Simulation summary

Sc3TiN4 in Cmmm, No. 65 by r2SCAN meta-GGA -> lattice parameter along the a axis 6.262 Å, unit-cell parameter b 8.830 Å, lattice constant c 3.122 Å, mass density 4.593 g/cm3, average nearest-neighbor distance 2.183 Å
AgAlS2 in P3m1, No. 156, (11-20) in-plane biaxial strain of +0.75% by DFT (PBEsol) -> lattice parameter along the a axis 3.510 Å, lattice constant c 6.803 Å, mass density 4.583 g/cm3, average nearest-neighbor distance 2.400 Å, shortest Ag–neighbor distance in the first coordination shell 2.403 Å, maximum first-shell Ag–neighbour separation r_max 2.674 Å [observed: unstrained AgAlS2 (chalcopyrite, I-42d): density = 3.94 g/cm³; unstrained AgAlS2 (P3m1): a = 3.5, c = 6.84 Å (diffraction)]